1. CoSi (P21/c), double counting: fixed, bands: pbesol, kelvin: 600: PBEsol+DMFT at 600 K with a fixed double counting, paramagnetic charge gap of the paramagnetic DMFT solution 0.0 eV, mass enhancement m*/m from DFT+DMFT 1.30, Sommerfeld constant per formula unit calculated within DMFT 1.3 mJ/(mol K²), largest long-time local moment (z component, paramagnetic DMFT) 0.07 μB, maximum DMFT instantaneous local moment √⟨m_z²⟩ 1.32 μB; vs lab value: CoSi (P213): Sommerfeld coefficient = 1 mJ/(mol K²) (at a low temperature, from the heat capacity, on a single crystal)
2. Ti₄MnBi₂ (No. 140): r2SCAN+DMFT at 600 K with a fixed double counting, paramagnetic charge gap of the paramagnetic DMFT solution 0.0 eV, mass enhancement m*/m from DFT+DMFT 1.33, Sommerfeld constant per formula unit calculated within DMFT 27.6 mJ/(mol K²); vs lab value: band gap = 0 eV (a metal, no gap), Sommerfeld coefficient = 56.98 mJ/(mol K²) (above the magnetic order at 1.9 K, from 10 to 18 K, from the heat capacity, on a single crystal)
3. 211 MAX phase Nb₂AlC: PBEsol+DMFT at 600 K with a fixed double counting, paramagnetic charge gap of the paramagnetic DMFT solution 0.0 eV, mass enhancement m*/m from DFT+DMFT 1.08, Sommerfeld constant per formula unit calculated within DMFT 4.4 mJ/(mol K²), maximum DMFT instantaneous local moment √⟨m_z²⟩ 1.70 μB, largest long-time local moment (z component, paramagnetic DMFT) 0.06 μB; vs lab value: band gap = 0 eV (MAX phase, a metal, no gap), Sommerfeld coefficient = 6 mJ/(mol K²) (MAX phase, low-temperature heat capacity)
4. Ti₂AlC MAX phase: PBEsol+DMFT at 600 K with a fixed double counting, paramagnetic charge gap of the paramagnetic DMFT solution 0.0 eV, mass enhancement m*/m from DFT+DMFT 1.12, Sommerfeld constant per formula unit calculated within DMFT 3.4 mJ/(mol K²), equal-time local moment from DMFT 1.557 μB, long-time local moment from DMFT 0.09 μB; vs lab value: band gap = 0 eV (MAX phase, a metal, no gap), Sommerfeld coefficient = 4.6 mJ/(mol K²) (MAX phase, low-temperature heat capacity)
5. CuAl2-type Fe₂B: PBEsol+DMFT at 600 K with a fixed double counting, paramagnetic charge gap of the paramagnetic DMFT solution 0.0 eV, mass enhancement m*/m from DFT+DMFT 2.52, Sommerfeld constant per formula unit calculated within DMFT 45.8 mJ/(mol K²), maximum DMFT instantaneous local moment √⟨m_z²⟩ 2.03 μB, largest long-time local moment (z component, paramagnetic DMFT) 1.09 μB; vs lab value: band gap = 0 eV (a metal, no gap), Sommerfeld coefficient = 10.641 mJ/(mol K²)
6. B1 TiC: PBEsol+DMFT at 600 K with a fixed double counting, paramagnetic charge gap of the paramagnetic DMFT solution 0.0 eV, mass enhancement m*/m from DFT+DMFT 1.05, Sommerfeld constant per formula unit calculated within DMFT 0.7 mJ/(mol K²), maximum DMFT instantaneous local moment √⟨m_z²⟩ 1.49 μB, largest long-time local moment (z component, paramagnetic DMFT) 0.04 μB; vs lab value: Sommerfeld coefficient = 0.51 mJ/(mol K²) (B1 (NaCl type))
7. ThCr2Si2-type SrCo₂P₂ (No. 139), double counting: fixed, bands: pbesol, kelvin: 600: PBEsol+DMFT at 600 K with a fixed double counting, paramagnetic charge gap of the paramagnetic DMFT solution 0.0 eV, mass enhancement m*/m from DFT+DMFT 1.43, Sommerfeld constant per formula unit calculated within DMFT 21.4 mJ/(mol K²), largest long-time local moment (z component, paramagnetic DMFT) 0.28 μB, maximum DMFT instantaneous local moment √⟨m_z²⟩ 1.40 μB; vs lab value: SrCo2P2 (I4/mmm): Sommerfeld coefficient = 39.6 mJ/(mol K²)
8. cubic Laves phase YCo₂, double counting: fixed, bands: pbesol, kelvin: 600: PBEsol+DMFT at 600 K with a fixed double counting, paramagnetic charge gap of the paramagnetic DMFT solution 0.0 eV, mass enhancement m*/m from DFT+DMFT 1.64, Sommerfeld constant per formula unit calculated within DMFT 13.3 mJ/(mol K²), largest long-time local moment (z component, paramagnetic DMFT) 0.39 μB, maximum DMFT instantaneous local moment √⟨m_z²⟩ 1.50 μB; vs lab value: YCo2 (Fd-3m): band gap = 0 eV (a metal, no gap), Sommerfeld coefficient = 36.3 mJ/(mol K²)
9. C16 Zr₂Ni (No. 140): PBEsol+DMFT at 600 K with a fixed double counting, paramagnetic charge gap of the paramagnetic DMFT solution 0.0 eV, mass enhancement m*/m from DFT+DMFT 1.04, Sommerfeld constant per formula unit calculated within DMFT 7.7 mJ/(mol K²), maximum DMFT instantaneous local moment √⟨m_z²⟩ 1.04 μB, largest long-time local moment (z component, paramagnetic DMFT) 0.03 μB; vs lab value: band gap = 0 eV (a metal, no gap), Sommerfeld coefficient = 14.55 mJ/(mol K²) (CuAl2 type)
10. YCoC (No. 131), double counting: fixed, bands: pbesol, kelvin: 600: PBEsol+DMFT at 600 K with a fixed double counting, paramagnetic charge gap of the paramagnetic DMFT solution 0.0 eV, mass enhancement m*/m from DFT+DMFT 2.17, Sommerfeld constant per formula unit calculated within DMFT 18.3 mJ/(mol K²), largest long-time local moment (z component, paramagnetic DMFT) 0.61 μB, maximum DMFT instantaneous local moment √⟨m_z²⟩ 1.52 μB; vs lab value: YCoC (P42/mmc): band gap = 0 eV (a metal, no gap), Sommerfeld coefficient = 14.01 mJ/(mol K²)
11. distorted 1T-NbTe₂: r2SCAN+DMFT at 600 K with a fixed double counting, paramagnetic charge gap of the paramagnetic DMFT solution 0.0 eV, mass enhancement m*/m from DFT+DMFT 1.10, Sommerfeld constant per formula unit calculated within DMFT 2.9 mJ/(mol K²), maximum DMFT instantaneous local moment √⟨m_z²⟩ 1.72 μB, largest long-time local moment (z component, paramagnetic DMFT) 0.10 μB; vs lab value: band gap = 0 eV (a metal, no gap), Sommerfeld coefficient = 3 mJ/(mol K²)
12. Ti₃GeC₂ (No. 194): r2SCAN+DMFT at 600 K with a fixed double counting, paramagnetic charge gap of the paramagnetic DMFT solution 0.0 eV, mass enhancement m*/m from DFT+DMFT 1.10, Sommerfeld constant per formula unit calculated within DMFT 5.0 mJ/(mol K²), maximum DMFT instantaneous local moment √⟨m_z²⟩ 1.53 μB, largest long-time local moment (z component, paramagnetic DMFT) 0.09 μB; vs lab value: band gap = 0 eV (MAX phase, a metal, no gap), Sommerfeld coefficient = 6.42 mJ/(mol K²) (MAX phase, low-temperature heat capacity)
13. NaFe4Sb12 (R3): PBEsol+DMFT at 600 K with a fixed double counting, paramagnetic charge gap of the paramagnetic DMFT solution 0.0 eV, mass enhancement m*/m from DFT+DMFT 2.46, Sommerfeld constant per formula unit calculated within DMFT 116.8 mJ/(mol K²), maximum DMFT instantaneous local moment √⟨m_z²⟩ 2.24 μB, largest long-time local moment (z component, paramagnetic DMFT) 1.63 μB; vs lab value: NaFe4Sb12 (Im-3): band gap = 0 eV (a metal, no gap), Sommerfeld coefficient = 145 mJ/(mol K²) (below 14 K, from the heat capacity, on a polycrystal)
14. TiV (No. 221), double counting: fixed, bands: pbesol, kelvin: 600: PBEsol+DMFT at 600 K with a fixed double counting, paramagnetic charge gap of the paramagnetic DMFT solution 0.0 eV, mass enhancement m*/m from DFT+DMFT 2.05, Sommerfeld constant per formula unit calculated within DMFT 26.1 mJ/(mol K²), largest long-time local moment (z component, paramagnetic DMFT) 1.42 μB, maximum DMFT instantaneous local moment √⟨m_z²⟩ 2.34 μB; vs lab value: V0.5Ti0.5 (alloy, bcc, Im-3m): Sommerfeld coefficient = 10.8 mJ/(mol K²) (normal state)
15. NiPt (No. 166), double counting: fixed, bands: pbesol, kelvin: 600: PBEsol+DMFT at 600 K with a fixed double counting, paramagnetic charge gap of the paramagnetic DMFT solution 0.0 eV, mass enhancement m*/m from DFT+DMFT 2.02, Sommerfeld constant per formula unit calculated within DMFT 20.8 mJ/(mol K²), largest long-time local moment (z component, paramagnetic DMFT) 0.45 μB, maximum DMFT instantaneous local moment √⟨m_z²⟩ 1.06 μB; vs lab value: Pt0.5Ni0.5 (alloy, disordered fcc, Fm-3m): band gap = 0 eV (a metal, no gap), Sommerfeld coefficient = 12.81 mJ/(mol K²) (polycrystal, disordered, low-temperature specific heat)
16. beta-MoB (Cmcm): r2SCAN+DMFT at 600 K with a fixed double counting, paramagnetic charge gap of the paramagnetic DMFT solution 0.0 eV, mass enhancement m*/m from DFT+DMFT 1.09, Sommerfeld constant per formula unit calculated within DMFT 2.1 mJ/(mol K²), maximum DMFT instantaneous local moment √⟨m_z²⟩ 1.71 μB, largest long-time local moment (z component, paramagnetic DMFT) 0.09 μB; vs lab value: band gap = 0 eV (β, metallic, no gap); MoB (phase not stated): Sommerfeld coefficient = 2.32 mJ/(mol K²)
17. Mo (No. 229): PBEsol+DMFT at 600 K with a fixed double counting, paramagnetic charge gap of the paramagnetic DMFT solution 0.0 eV, mass enhancement m*/m from DFT+DMFT 1.10, Sommerfeld constant per formula unit calculated within DMFT 1.5 mJ/(mol K²), equal-time local moment from DMFT 1.746 μB, long-time local moment from DMFT 0.05 μB; vs lab value: band gap = 0 eV (a metal, no gap), Sommerfeld coefficient = 1.83 mJ/(mol K²)
18. C11b MoSi₂: PBEsol+DMFT at 600 K with a fixed double counting, paramagnetic charge gap of the paramagnetic DMFT solution 0.0 eV, mass enhancement m*/m from DFT+DMFT 1.06, Sommerfeld constant per formula unit calculated within DMFT 0.6 mJ/(mol K²), maximum DMFT instantaneous local moment √⟨m_z²⟩ 1.67 μB, largest long-time local moment (z component, paramagnetic DMFT) 0.04 μB; vs lab value: Sommerfeld coefficient = 0.57 mJ/(mol K²) (low-temperature specific heat)
19. CoSe2 (P-3m1), double counting: fixed, kelvin: 600: PBEsol+DMFT at 600 K with a fixed double counting, paramagnetic charge gap of the paramagnetic DMFT solution 0.0 eV, mass enhancement m*/m from DFT+DMFT 1.20, Sommerfeld constant per formula unit calculated within DMFT 4.7 mJ/(mol K²), largest long-time local moment (z component, paramagnetic DMFT) 0.10 μB, maximum DMFT instantaneous local moment √⟨m_z²⟩ 1.36 μB; vs lab value: CoSe2 (Pa-3): band gap = 0 eV (a metal, no gap); CoSe2 (phase not stated): Sommerfeld coefficient = 11.01 mJ/(mol K²) (polycrystal)
20. FeS (No. 129), double counting: fixed, bands: r2scan, kelvin: 600: r2SCAN+DMFT at 600 K with a fixed double counting, paramagnetic charge gap of the paramagnetic DMFT solution 0.0 eV, mass enhancement m*/m from DFT+DMFT 1.38, Sommerfeld constant per formula unit calculated within DMFT 2.5 mJ/(mol K²), largest long-time local moment (z component, paramagnetic DMFT) 0.17 μB, maximum DMFT instantaneous local moment √⟨m_z²⟩ 1.74 μB; vs lab value: FeS (P4/nmm): Sommerfeld coefficient = 5.1 mJ/(mol K²) (at a low temperature, from the heat capacity, on a single crystal); FeS (phase not stated): band gap = 0.1 eV
21. Sr₂RhO₄ (No. 139), j: 0.2, double counting: following, bands: pbesol, kelvin: 600: PBEsol+DMFT at 600 K with J = 0.2 eV, paramagnetic charge gap of the paramagnetic DMFT solution 0.0 eV, mass enhancement m*/m from DFT+DMFT 1.46, Sommerfeld constant per formula unit calculated within DMFT 18.1 mJ/(mol K²), largest long-time local moment (z component, paramagnetic DMFT) 0.35 μB, maximum DMFT instantaneous local moment √⟨m_z²⟩ 1.31 μB; vs lab value: Sr2RhO4 (I41/acd): Sommerfeld coefficient = 17.71 mJ/(mol K²) (from 1.5 to 7 K, from the heat capacity, on a single crystal)
22. Cr₂GeC MAX phase (No. 194), double counting: fixed, bands: pbesol, kelvin: 600: PBEsol+DMFT at 600 K with a fixed double counting, paramagnetic charge gap of the paramagnetic DMFT solution 0.0 eV, mass enhancement m*/m from DFT+DMFT 1.80, Sommerfeld constant per formula unit calculated within DMFT 17.5 mJ/(mol K²), largest long-time local moment (z component, paramagnetic DMFT) 0.80 μB, maximum DMFT instantaneous local moment √⟨m_z²⟩ 2.11 μB; vs lab value: Cr2GeC (Cr2AlC type, P63/mmc): band gap = 0 eV (a metal, no gap), Sommerfeld coefficient = 26.12 mJ/(mol K²) (specific heat)
23. 2H-NbSe₂: r2SCAN+DMFT at 600 K with a fixed double counting, paramagnetic charge gap of the paramagnetic DMFT solution 0.0 eV, mass enhancement m*/m from DFT+DMFT 1.21, Sommerfeld constant per formula unit calculated within DMFT 8.4 mJ/(mol K²), maximum DMFT instantaneous local moment √⟨m_z²⟩ 1.68 μB, largest long-time local moment (z component, paramagnetic DMFT) 0.30 μB; vs lab value: band gap = 0 eV (2H, a metal, no gap), Sommerfeld coefficient = 19.08 mJ/(mol K²) (from 0.6 to 10 K, by relaxation calorimetry, on a single crystal)
24. A15 Nb₃Ga, double counting: fixed, bands: pbesol, kelvin: 600: PBEsol+DMFT at 600 K with a fixed double counting, paramagnetic charge gap of the paramagnetic DMFT solution 0.0 eV, mass enhancement m*/m from DFT+DMFT 1.10, Sommerfeld constant per formula unit calculated within DMFT 18.5 mJ/(mol K²), largest long-time local moment (z component, paramagnetic DMFT) 0.20 μB, maximum DMFT instantaneous local moment √⟨m_z²⟩ 1.73 μB; vs lab value: Nb3Ga (Pm-3n): band gap = 0 eV (a metal, no gap), Sommerfeld coefficient = 46 mJ/(mol K²) (by heat capacity)
25. layered perovskite Sr₂MoO₄ (No. 139), j: 0.2, double counting: following, kelvin: 600: r2SCAN+DMFT at 600 K with J = 0.2 eV, paramagnetic charge gap of the paramagnetic DMFT solution 0.0 eV, mass enhancement m*/m from DFT+DMFT 1.46, Sommerfeld constant per formula unit calculated within DMFT 9.4 mJ/(mol K²), largest long-time local moment (z component, paramagnetic DMFT) 0.44 μB, maximum DMFT instantaneous local moment √⟨m_z²⟩ 1.63 μB; vs lab value: Sr2MoO4 (I4/mmm): band gap = 0 eV (a metal, no gap), Sommerfeld coefficient = 11.97 mJ/(mol K²) (below 10 K, by heat-pulse calorimetry, on a polycrystal)
26. PdTe (No. 131), double counting: fixed, bands: pbesol, kelvin: 600: PBEsol+DMFT at 600 K with a fixed double counting, paramagnetic charge gap of the paramagnetic DMFT solution 0.0 eV, mass enhancement m*/m from DFT+DMFT 1.00, Sommerfeld constant per formula unit calculated within DMFT 0.7 mJ/(mol K²), largest long-time local moment (z component, paramagnetic DMFT) 0.02 μB, maximum DMFT instantaneous local moment √⟨m_z²⟩ 0.71 μB; vs lab value: PdTe (P63/mmc): band gap = 0 eV (a metal, no gap), Sommerfeld coefficient = 6.3 mJ/(mol K²) (below 10 K, from the heat capacity, on a polycrystal)
27. B20 MnSi (P213), double counting: fixed, bands: pbesol, kelvin: 600: PBEsol+DMFT at 600 K with a fixed double counting, paramagnetic charge gap of the paramagnetic DMFT solution 0.0 eV, mass enhancement m*/m from DFT+DMFT 2.06, Sommerfeld constant per formula unit calculated within DMFT 13.3 mJ/(mol K²), long-time local moment from DMFT 0.83 μB, equal-time local moment from DMFT 2.05 μB; vs lab value: MnSi (P213): band gap = 0 eV (a metal, no gap), Sommerfeld coefficient = 38 mJ/(mol K²) (early sample of moderate quality, heat capacity)
28. MnP-type NiSi, double counting: fixed, bands: pbesol, kelvin: 600: PBEsol+DMFT at 600 K with a fixed double counting, paramagnetic charge gap of the paramagnetic DMFT solution 0.0 eV, mass enhancement m*/m from DFT+DMFT 1.13, Sommerfeld constant per formula unit calculated within DMFT 1.2 mJ/(mol K²), largest long-time local moment (z component, paramagnetic DMFT) 0.00 μB, maximum DMFT instantaneous local moment √⟨m_z²⟩ 0.98 μB; vs lab value: NiSi (Pnma): band gap = 0 eV (a metal, no gap), Sommerfeld coefficient = 1.73 mJ/(mol K²)
29. Mo2C (Pbcn): PBEsol+DMFT at 600 K with a fixed double counting, paramagnetic charge gap of the paramagnetic DMFT solution 0.0 eV, mass enhancement m*/m from DFT+DMFT 1.12, Sommerfeld constant per formula unit calculated within DMFT 4.2 mJ/(mol K²), maximum DMFT instantaneous local moment √⟨m_z²⟩ 1.75 μB, largest long-time local moment (z component, paramagnetic DMFT) 0.06 μB; vs lab value: band gap = 0 eV (alpha-Mo2C, orthorhombic, a metal, no gap), Sommerfeld coefficient = 6.81 mJ/(mol K²) (alpha-Mo2C, orthorhombic, polycrystal, nominal composition Mo0.65C0.35, calorimetry)
30. FeB-type MnB (Pnma): PBEsol+DMFT at 600 K with a fixed double counting, paramagnetic charge gap of the paramagnetic DMFT solution 0.0 eV, mass enhancement m*/m from DFT+DMFT 3.23, Sommerfeld constant per formula unit calculated within DMFT 21.2 mJ/(mol K²), maximum DMFT instantaneous local moment √⟨m_z²⟩ 2.27 μB, largest long-time local moment (z component, paramagnetic DMFT) 1.31 μB; vs lab value: band gap = 0 eV (a metal, no gap), Sommerfeld coefficient = 5.48 mJ/(mol K²)